First-principles data

compound & symmetry & method & volume [Å3/atom] & experiment \\
\hline
CsHo2Ag3Te5 & Cmcm, No. 63 & r²SCAN+rVV10 & 30.6 & volume = 30.92 Å³/atom (293 K, diffraction) \\